Computed values

At the mBJ level, α-Li2O (biaxial ε∥ = +1%, (001) plane) shows a me* of 0.79 m₀.
According to PW91, antifluorite Rb2S (Fm-3m) (+0.75% uniaxial strain along [001]) has a me* of 0.34 m₀.
According to DFT-PBE, MgZnTe2 (P-4m2) (+1% biaxial strain in the (001) plane) has a me* of 0.13 m₀.
At the DFT-PBEsol level, tetragonal rutile SnO2 shows a me* of 0.18 m₀. Experiment gives it an electron mass of 0.3 m_e (density-of-states).
According to r2SCAN+D4, CdI2-type GeI2 (P-3m1) has a me* of 0.36 m₀.
According to DFT-PBEsol, CuPt-ordered InAlP2 has a me* of 0.32 m₀.
According to DFT (r2SCAN), Bi2O2Se (I4/mmm) (biaxial ε∥ = +2.25%, (001) plane) has a me* of 0.17 m₀. In experiments on unstrained Bi2O2Se (tetragonal anti-ThCr2Si2 type, I4/mmm), the electron mass is 0.17 m_e (single crystal, in the basal plane, Shubnikov-de Haas).
At the DFT (LDA) level, B1 BaTe (+2% (110) biaxial strain, out-of-plane dimension fixed) (remark: doubtful) shows a me* of 0.35 m₀.
According to DFT (r2SCAN), zircon-type ScAsO4 (I41/amd) has a me* of 0.61 m₀.
According to r2SCAN+rVV10, TcAlSi (C2/m) has a me* of 0.59 m₀.
At the DFT-PBEsol level, Ba2AlTaO6 (Fm-3m) shows a me* of 0.84 m₀.
According to mBJ, ZnGeSi2O7 (C2) has a me* of 0.46 m₀.
According to MS2, TiSiC2 (P3m1) (+2.25% uniaxial strain along [11-20]) (remark: doubtful: the k-points may have missed a band edge, or a crossing of bands) has a me* of 0.32 m₀.
According to revTPSS, zinc-blende CdS (F-43m) (-2.4% biaxial strain in the (001) plane) has a me* of 0.13 m₀. In the lab, unstrained CdS (wurtzite, P63mc) shows an electron mass of 0.21 m_e (300 K).
At the DFT-PBEsol level, ScInN2 (P3m1) shows a me* of 0.20 m₀.
At the r2SCAN+rVV10 level, Ge3Ir2Te3 (R-3) shows a me* of 0.36 m₀.
According to PBE+rVV10L, 2H-SnS2 (biaxial ε∥ = -3%, (0001) plane) has a me* of 0.42 m₀.
At the DFT-PBE level, BeCdSSe (P3m1) shows a me* of 0.16 m₀.
At the DFT-PBEsol level, In4Al2P5Sb (Pm) (-4.5% [001] uniaxial strain) shows a me* of 0.11 m₀.
According to DFT-PBEsol, NaInO2 (R-3m) (+0.5% [0001] uniaxial strain) has a me* of 0.27 m₀.
According to r2SCAN+rVV10, Hg3Se2Cl2 (P-4m2) has a me* of 0.06 m₀.
At the revPBE level, BAl2P2As (I-4m2) shows a me* of 0.33 m₀.
According to DFT-PBEsol, MgZnO2 (P-4m2) (+1% biaxial strain in the (100) plane) has a me* of 0.26 m₀.
According to DFT-PBE, Y3Sc2GaN6 (P3m1) has a me* of 0.29 m₀.
According to DFT (r2SCAN), cubic perovskite CsPbBr3 (-3% [110] uniaxial strain) (remark: doubtful: the result may have an error that comes from the set-up or the analysis) has a me* of 0.24 m₀.
According to LAK, KTaO3 (Pm-3m) (at 15 GPa) has a me* of 0.42 m₀. Experimentally, KTaO3 (perovskite, Pm-3m) at ambient pressure has an electron mass of 0.69 m_e.
According to GLLB-SC, zincite (ZnO) (external pressure of 6 GPa) has a me* of 0.24 m₀. Experimentally, ZnO (hexagonal, P63mc) at ambient pressure has an electron mass of 0.27 m_e (300 K).
At the DFT (LDA) level, Zn4Te3Se (P-43m) shows a me* of 0.09 m₀.
According to r2SCAN+rVV10, B2AsS (P-3m1) has a me* of 0.43 m₀.
According to DFT (r2SCAN), LiPN2 (I-42d) (-1% [100] uniaxial strain) has a me* of 0.44 m₀.
At the DFT (r2SCAN) level, NaSbS2 (Pc) shows a me* of 0.43 m₀.
At the r2SCAN+U+rVV10 level, Na2VBr2Cl2 (Cmmm) shows a me* of 3.80 m₀.